{"compound": "KCuFeCl5", "space_group": "C2/c", "method": "r²SCAN+U+rVV10", "Curie–Weiss temperature [K]": 77}
{"compound": "orthorhombic Gd₂OSe₂", "space_group": "Pnma", "method": "DFT (r2SCAN)", "Curie–Weiss temperature [K]": -24}
{"compound": "orthorhombic calcium chromite", "space_group": "Pmmn", "method": "DFT (r2SCAN)", "Curie–Weiss temperature [K]": -304, "observed": "Curie-Weiss temperature -564 K (from a Curie–Weiss fit, on a single crystal)"}
{"compound": "monoclinic KVBrCl₄", "space_group": "C2/m", "method": "r²SCAN+U+rVV10", "remark": "Some of its fitted couplings may be false, so none of these values can be relied on", "Curie–Weiss temperature [K]": 2.8}
{"compound": "monoclinic SrCu(OH)₄·H₂O", "space_group": "P2/c", "method": "r²SCAN+U", "Curie–Weiss temperature [K]": -2.8}
{"compound": "monoclinic CuCrIrO₆", "space_group": "Cc", "method": "DFT (r2SCAN)", "Curie–Weiss temperature [K]": -461}
{"compound": "trigonal NaAlVF₆", "space_group": "P-31c", "method": "r²SCAN+U", "Curie–Weiss temperature [K]": -2.2}
{"compound": "Na3VBr6", "space_group": "C2", "method": "r²SCAN+U+rVV10", "Curie–Weiss temperature [K]": 0.082}
{"compound": "monoclinic Li₄NiWO₆", "space_group": "C2", "method": "r²SCAN+U", "Curie–Weiss temperature [K]": 1.9}
{"compound": "monoclinic Sr₂La₂Cr₃MoO₁₂", "space_group": "C2/m", "method": "DFT (r2SCAN)", "Curie–Weiss temperature [K]": -354}
{"compound": "TiTaZn4", "space_group": "F-43m", "method": "DFT (r2SCAN)", "remark": "With all its spins parallel, the crystal lies 23 meV per spin above this order in r2SCAN, which is far more than in the model. So its spins don't follow the model, and none of these values can be relied on", "Curie–Weiss temperature [K]": 135}
{"compound": "tetragonal Sc₅Ga₂Sn", "space_group": "I4/mcm", "method": "DFT (r2SCAN)", "Curie–Weiss temperature [K]": 31}